DFT results

* AgY [Pm-3m]: LDA c44 40.31 GPa, Poisson's ratio ν_H in the Hill approximation 0.322, longitudinal wave velocity of the polycrystalline aggregate 4.152 km/s, polycrystalline shear wave velocity 2.128 km/s, elastic-constant Debye temperature T_D 252.3 K; vs measured: C44 37.2 GPa (300 K, experiment quoted from Morris et al. 2004)